Calculated properties

When rhombohedral CaLa2VO6 in R-3 is calculated with r2SCAN+U, the energy above hull is 47 meV/atom and the density is 5.81 g/cm³.
When BiSCl in Pnma is calculated with r2SCAN+rVV10, the energy above hull is 8 meV/atom, the cohesive energy is 3.13 eV/atom, the density is 5.71 g/cm³ and the formation energy with spin-orbit coupling is -0.707 eV/atom. Measurements on BiSCl (Pnma) find a density of 6.04 g/cm³ (298 K, X-ray) and a formation enthalpy of -208 kJ/mol (at 298 K, from decomposition pressures).
We ran r2SCAN+U on monoclinic K2MnP2O7 in P2_1/c and found that its energy above hull is 0.0 meV/atom and its density is 3.14 g/cm³.
When orthorhombic Rb2CdO2 in Pbcn is calculated with r2SCAN, the energy above hull is 0.0 meV/atom, the cohesive energy is 2.90 eV/atom and the density is 4.94 g/cm³.
When Ta3Sb(PO4)6 in R3 is calculated with r2SCAN, the energy above hull is 0.0 meV/atom, the cohesive energy is 5.93 eV/atom, the density is 4.17 g/cm³ and the formation energy with spin-orbit coupling is -2.547 eV/atom.
We ran r2SCAN+U+rVV10 on orthorhombic Cr2O5 in Cmcm and found that its energy above hull is 142 meV/atom and its density is 3.16 g/cm³.
We ran r2SCAN+U on triclinic Ca(VO)2(PO4)2·4H2O in P1 and found that its energy above hull is 0.0 meV/atom and its density is 2.86 g/cm³.
We ran r2SCAN on orthorhombic BaCa2Cu in Cmcm and found that its energy above hull is 84 meV/atom, its cohesive energy is 2.50 eV/atom and its density is 3.08 g/cm³.
When orthorhombic Cr3Ti2O12 in Pbcn is calculated with r2SCAN+U, the energy above hull is 61 meV/atom and the density is 2.90 g/cm³.
We ran r2SCAN on monoclinic AcCO in C2/m and found that its energy above hull is 0.0 meV/atom, its cohesive energy is 6.75 eV/atom, its density is 7.33 g/cm³ and its formation energy with spin-orbit coupling is -2.087 eV/atom.
We ran r2SCAN+rVV10 on CsRb2InSb2 in Ibam and found that its energy above hull is 24 meV/atom, its cohesive energy is 2.34 eV/atom, its density is 4.13 g/cm³ and its formation energy with spin-orbit coupling is -0.565 eV/atom.
When monoclinic Fr2K3H5 in C2/m is calculated with r2SCAN+rVV10, the energy above hull is 16 meV/atom, the density is 3.54 g/cm³ and the formation energy with spin-orbit coupling is -0.262 eV/atom.
When orthorhombic Li3IrH6 in Pnma is calculated with r2SCAN, the energy above hull is 0.0 meV/atom, the cohesive energy is 3.12 eV/atom, the density is 4.26 g/cm³ and the formation energy with spin-orbit coupling is -0.529 eV/atom.
We ran r2SCAN on Ac5Bi2O10Cl in C2/m and found that its energy above hull is 0.0 meV/atom, its cohesive energy is 5.88 eV/atom, its density is 8.25 g/cm³ and its formation energy with spin-orbit coupling is -2.953 eV/atom.
When monoclinic UCl3F in C2/m is calculated with r2SCAN+rVV10, the energy above hull is 23 meV/atom, the cohesive energy is 4.80 eV/atom, the density is 5.17 g/cm³ and the formation energy with spin-orbit coupling is -2.638 eV/atom.
When monoclinic MgHSe in C2/m is calculated with r2SCAN+rVV10, the energy above hull is 93 meV/atom, the cohesive energy is 3.17 eV/atom and the density is 2.64 g/cm³.